{"formula": "ZnSc2YO", "sg": "No. 123", "xc": "DFT-r2SCAN", "G-modulus [GPa]": 72.3, "E [GPa]": 175, "lateral contraction ratio ν": 0.21, "theoretical density [g/cc]": 4.81, "B [GPa]": 99.2, "elastic anisotropy (universal index)": 0.08}
{"formula": "PdNi3TiZrHfAs4", "sg": "No. 6", "xc": "HSE06 with spin–orbit coupling", "Seebeck coefficient α at 300 K without doping [μV K⁻¹]": -5, "Seebeck coefficient α at 600 K without doping [μV K⁻¹]": -9, "Seebeck coefficient α at 900 K without doping [μV K⁻¹]": -13}
{"formula": "LaScAgZn", "sg": "F-43m", "xc": "DFT-r2SCAN", "closest La–Ag contact distance [Å]": 3.13, "closest La–Zn contact distance [Å]": 3.13, "closest Sc–Ag contact distance [Å]": 3.13}
{"formula": "B6P2AsSb3", "sg": "P3m1", "xc": "PET-OMat-S (machine-learned potential)", "K_0 [GPa]": 117}
{"formula": "Cd2BaK2O4", "sg": "No. 12", "xc": "DFT-r2SCAN", "E above hull [meV atom⁻¹]": 16, "cohesive energy E_c [eV atom⁻¹]": 3.53, "theoretical density [g/cc]": 4.68}
{"formula": "Y6C2NS3", "sg": "No. 12", "xc": "DFT-r2SCAN", "VLT (10 nm film) [%]": 56, "spectral width of the hyperbolic regime [eV]": 0.00, "mean imaginary dielectric constant ε₂ due to interband transitions at wavelengths of 800 to 2500 nm": 0.32}
{"formula": "GeS monolayer in contact with TaS2", "xc": "r2SCAN+rVV10 with HSE06 band edges", "remark": "this method failed a lab check: a barrier's change between two contacts, against spectra", "n-type Schottky barrier [eV]": 2.18, "p-type Schottky barrier [eV]": 0.221}
{"formula": "Al3CuPr(101) surface", "sg": "No. 107", "case": "outermost layer a half-occupied layer of Pr, subsurface Al and Al", "xc": "DFT-r2SCAN", "work function [eV]": 3.2}
{"formula": "2H-niobium disulphide", "sg": "No. 194", "xc": "DFT-HSE06", "computed minimum direct band gap [eV]": 0.63}
{"formula": "Co2RuGeSi2", "sg": "No. 38", "case": "uniaxial strain ε = -1% along [001]", "xc": "PBEsol+DMFT", "largest local d moment surviving at long times in the paramagnet [μ_B]": 0.311, "largest instantaneous d-shell magnetic moment [μ_B]": 1.400, "quasi-particle mass in units of the bare band mass": 1.450}
{"formula": "33R-SiC", "sg": "R3m", "case": "(11-20) surface, ending in SiC over SiC, from the bulk band edges", "xc": "DFT-HSE06", "surface EA [eV]": 3.6, "observed": "SiC (4H, P63mc): surface electron affinity = 3.17 eV"}
{"formula": "Cr2Mo3V7", "sg": "No. 139", "xc": "DFT-r2SCAN", "L* value": 81, "a*": -1, "b* value": 2, "metric chroma C*_ab": 2}
{"formula": "Be2Sn2As3P", "sg": "C2", "xc": "Boltzmann equation in r2SCAN", "off-diagonal share of the lattice thermal conductivity at 300 K from r2SCAN Boltzmann transport [%]": 0.12, "anisotropy factor κ_lat(max)/κ_lat(min) at T = 300 K from the BTE with the r2SCAN meta-GGA": 1.06, "lowest directional κ_L at 300 K (r2SCAN, phonon BTE) [W/m-K]": 23.48, "r2SCAN Boltzmann-equation mean phonon linewidth relative to frequency at 300 K [%]": 0.40, "direction-averaged lattice contribution to the thermal conductivity at 300 K from Boltzmann transport theory at the r2SCAN level [W/m-K]": 24.38}
{"formula": "RuCo3La2As4", "sg": "No. 115", "xc": "DFT-r2SCAN", "K_0 [GPa]": 133}
{"formula": "PrLaK2O4", "sg": "No. 10", "xc": "DFT-r2SCAN", "ΔE_f [eV atom⁻¹]": -2.8}
{"formula": "C16H8Cl2N6NiO4", "sg": "No. 2", "xc": "r2SCAN+rVV10", "G-modulus [GPa]": 14.9, "E [GPa]": 38.6, "lateral contraction ratio ν": 0.30, "theoretical density [g/cc]": 2.13, "B [GPa]": 21.9, "elastic anisotropy (universal index)": 9.1}
{"formula": "cobalt ultraphosphate", "sg": "No. 14", "xc": "DFT-HSE06", "high-frequency dielectric constant": 2.43, "index of refraction": 1.56, "double refraction": 0.027, "below-gap reflectance": 0.048, "α_el [Å³ per formula unit]": 16.2}
{"formula": "Al9Ga2Zn", "sg": "No. 123", "xc": "DFT-r2SCAN", "ħω_p (intraband, unscreened) [eV]": 11.13, "lowest unscreened intraband plasma energy over electric-field directions [eV]": 10.93, "lowest plasmon energy ħω_pl [eV]": 15.34, "−Re(ε)/Im(ε) at a wavelength of 633 nm": 1.7, "solar absorptance of an opaque sample [%]": 10, "VLT (10 nm film) [%]": 7}
{"formula": "V2Ga5/AlSb(001) Schottky contact", "xc": "r2SCAN with HSE06 band edges", "remark": "this method failed its lab check", "n-type Schottky barrier [eV]": 1.07, "p-type Schottky barrier [eV]": 0.50}
{"formula": "Sn2Pd", "sg": "No. 225", "case": "uniaxial strain ε = +3% along [001]", "xc": "DFT-PBEsol", "density of electronic states g(E) within roughly 0.2 eV on either side of the Fermi level [states/eV per atom]": 0.389, "average v_F [10⁵ m/s]": 9.453, "uniaxial stress (tension positive) [GPa]": 1.806}
{"formula": "Mg6InGa5", "sg": "C2/m", "case": "(010) surface, 6.4 Å film", "xc": "r2SCAN+D3(BJ)", "work function [eV]": 3.8}
{"formula": "Ga4Ru2Y3", "sg": "No. 12", "xc": "DFT-r2SCAN", "plasma frequency [eV]": 2.51, "√⟨v_F²⟩ [×10⁵ m/s]": 3.11, "product of electrical resistivity ρ and carrier mean free path λ [×10⁻¹⁶ Ω m²]": 26.3, "ħω_p,min [eV]": 2.03, "maximum Drude plasma frequency [eV]": 2.84, "ρλ along the most favorable axis [×10⁻¹⁶ Ω m²]": 22.2}
{"formula": "NbPd on top of amorphous SiO2", "xc": "DFT-r2SCAN", "remark": "a learned potential made the glass", "EWF [eV]": 4.338, "vacuum work function of the electrode cleaved from the insulator [eV]": 4.317, "ideal work of separation with unrelaxed surfaces [J/m^2]": 0.759}
{"formula": "PuZnAcO6", "sg": "No. 149", "xc": "r2SCAN shifted to the HSE06 gap", "energy at which direct absorption first reaches 1 per micrometre [eV]": 2.90, "computed offset of the absorption onset above the band gap [eV]": 0.11, "energy at which direct absorption first reaches 10 per micrometre [eV]": 3.05, "α_direct at λ = 589 nm [per μm]": 0.00, "η_max of an ideal 0.5 μm thick solar cell (direct transitions only) [%]": 5.6}
{"formula": "CuCo4Ti3", "sg": "No. 166", "xc": "PET-OMat-S (machine-learned potential)", "softest optical mode frequency at q = 0 (negative if unstable) [cm^-1]": 120.3}
{"formula": "Ba8Bi4H2O", "sg": "I4/mmm", "xc": "r2SCAN with spin–orbit coupling", "remark": "The undoped crystal's own electrons and holes change the coefficient by 10 μV/K or more up to 10¹⁸ per cm³ at 600 K and up to 10¹⁹ at 900 K, and the second set's often at heavier doping and lower temperature too. Those values hang on the gap, and on giving electrons and holes the same relaxation time. r2SCAN usually makes a gap too narrow", "thermoelectric power of the undoped crystal at 600 K with density-of-states scattering [μV K⁻¹]": 82, "thermoelectric power of the undoped crystal at 900 K with density-of-states scattering [μV K⁻¹]": 110}
{"formula": "CrTi2V3P6O24", "sg": "No. 1", "xc": "r2SCAN+U", "magnetization M [μB/atom]": 0.0}
{"formula": "ZrZnBi2O6", "sg": "No. 146", "case": "Bi_Zn, under the most favorable growth conditions for the defect", "xc": "r2SCAN with HSE06 band edges", "remark": "further charges may be stable", "formation energy ΔE_f with the Fermi level at the center of the bandgap [eV]": 0.15}
{"formula": "C20H16Br2", "sg": "No. 2", "case": "+1.6% (001) biaxial strain", "xc": "r2SCAN+D3(BJ)", "cell volume per atom [A^3/atom]": 10, "observed": "unstrained C20H16Br2 (P-1): volume = 10.60 Å³/atom (133 K, diffraction)"}
{"formula": "Y6GeSi2Se3", "sg": "No. 12", "xc": "DFT-r2SCAN", "ε_2 at 0.5 eV excluding the intraband (Drude) term": 14, "ε_2 at 0.75 eV excluding the intraband (Drude) term": 13, "ε_2 at 1 eV excluding the intraband (Drude) term": 13, "ε_2 at 1.25 eV excluding the intraband (Drude) term": 13, "ε_2 at 1.5 eV excluding the intraband (Drude) term": 13, "ε_2 at 2 eV excluding the intraband (Drude) term": 9.8}
{"formula": "bismuth selenoiodide", "sg": "No. 62", "xc": "r2SCAN+rVV10", "average frequency weighted by the Bi partial VDOS [cm^-1]": 74, "average frequency weighted by the Se partial VDOS [cm^-1]": 143, "average frequency weighted by the I partial VDOS [cm^-1]": 70}
{"formula": "Ca2Ag2RbF7", "sg": "No. 12", "xc": "DFT-r2SCAN", "ΔE_f [eV atom⁻¹]": -2.9}